antifluorite Na2Se in Fm-3m, cubic; DFT-PBEsol; lowest optical phonon at the zone centre (negative if imaginary) 160.7 cm⁻¹
Y2Re2AlSb in Amm2; SevenNet-l3i5 (machine-learned potential); lowest optical phonon at the zone centre (negative if imaginary) 63.47 cm⁻¹
hcp Rh in P6_3/mmc, hexagonal; DFT (LDA); lowest optical phonon at the zone centre (negative if imaginary) 162.4 cm⁻¹
WSi2C3 in I-4m2, tetragonal; DFT-PBEsol; lowest optical phonon at the zone centre (negative if imaginary) 145.6 cm⁻¹
AlIr2W in P4/mmm, tetragonal; PET-MAD-S 1.6 (machine-learned potential); lowest optical phonon at the zone centre (negative if imaginary) 99.15 cm⁻¹
NbTi2C2N in I4mm, tetragonal; DFT (r2SCAN); lowest optical phonon at the zone centre (negative if imaginary) 208.7 cm⁻¹
WTaGe in P3m1, trigonal; PET-MAD-S 1.6 (machine-learned potential); lowest optical phonon at the zone centre (negative if imaginary) 84.86 cm⁻¹
sulvanite-type VCu3Se4; DFT-PBEsol; lowest optical phonon at the zone centre (negative if imaginary) 77.75 cm⁻¹; birefringence (extraordinary less ordinary index) 0.000
Al2TaZr in P4/mmm, tetragonal; PET-OMAD-S (machine-learned potential); lowest optical phonon at the zone centre (negative if imaginary) 113.6 cm⁻¹
Cu3TeS3Cl in R3m, rhombohedral; DFT (r2SCAN); lowest optical phonon at the zone centre (negative if imaginary) 64.53 cm⁻¹
MgYGe in P6_3/mmc, hexagonal; DFT-PBEsol; lowest optical phonon at the zone centre (negative if imaginary) 74.38 cm⁻¹
Cu2NbTi in P-6m2, hexagonal; SevenNet-0 (machine-learned potential); lowest optical phonon at the zone centre (negative if imaginary) 68.02 cm⁻¹
ZnHgSTe in R3m, rhombohedral; PET-OMat-S (machine-learned potential); lowest optical phonon at the zone centre (negative if imaginary) 29.28 cm⁻¹
TiZr3N4 in P4/mmm, tetragonal, +0.75% biaxial strain in the (001) plane; PET-MAD-S 1.6 (machine-learned potential); lowest optical phonon at the zone centre (negative if imaginary) 120.5 cm⁻¹
rhombohedral AlLaO3, at 9 GPa; DFT-PBEsol (remark: doubtful: the differences between the cells may be largely numerical noise or rounding); lowest optical phonon at the zone centre (negative if imaginary) 26.17 cm⁻¹
PdNi in P-6m2; EAM (force field); lowest optical phonon at the zone centre (negative if imaginary) 98.70 cm⁻¹
Co2LaB2 in I4/mmm, tetragonal, +3% uniaxial strain along [001], other dimensions held; DFT-PBEsol; lowest optical phonon at the zone centre (negative if imaginary) 116.2 cm⁻¹; resistivity from phonons at 300 K (in the basal plane) 26.51 μΩ cm; resistivity from phonons at 300 K (along c) 18.33 μΩ cm; electron-phonon coupling constant λ 0.338; electrons' mean free path at 300 K 6.728 nm [observed: unstrained Co2LaB2 (I4/mmm): resistivity = 70 μΩ cm (polycrystal, 300 K, DC four-probe)]
Al2GaPN4 in I-42m, tetragonal; PET-MAD-S 1.6 (machine-learned potential) (remark: doubtful: it relaxed to a cell whose proportions differ from the given one's by over 8%); lowest optical phonon at the zone centre (negative if imaginary) 127.2 cm⁻¹
AlN; DFT-PBEsol; lowest optical phonon at the zone centre (negative if imaginary) 234.4 cm⁻¹; mean lattice thermal conductivity at 300 K 309.9 W/(m K); lattice thermal conductivity across the c axis at 300 K 320.9 W/(m K); lattice thermal conductivity along the c axis at 300 K 287.8 W/(m K); mean lattice thermal conductivity at 300 K with a single isotope of each element 310.2 W/(m K) [observed: thermal conductivity = 285 W/(m K) (295 K), thermal conductivity = 180 W/(m K) (ceramic, sintered)]
fluorite-type LaH2 in Fm-3m, +1% biaxial strain in the (001) plane; DFT (LDA); lowest optical phonon at the zone centre (negative if imaginary) 848.2 cm⁻¹
InGaAsP3 in P3m1; PET-OMAD-S (machine-learned potential); lowest optical phonon at the zone centre (negative if imaginary) 58.30 cm⁻¹
Na4B2O5 in C2/c, monoclinic, -1% biaxial strain in the (100) plane; DFT-PBE; lowest optical phonon at the zone centre (negative if imaginary) 81.16 cm⁻¹; mean electronic relative permittivity 2.444; long-wavelength refractive index (mean over directions) 1.563
Heusler Pd2LiGe, -3% uniaxial strain along [001]; PET-MAD-S 1.6 (machine-learned potential); lowest optical phonon at the zone centre (negative if imaginary) 108.9 cm⁻¹
2H-WSe2 in P63/mmc; PBE+D3(BJ); lowest optical phonon at the zone centre (negative if imaginary) 26.55 cm⁻¹; mean electronic relative permittivity 13.08; long-wavelength refractive index (mean over directions) 3.617 [observed: refractive index = 4.5 (at 589 nm, only one index listed)]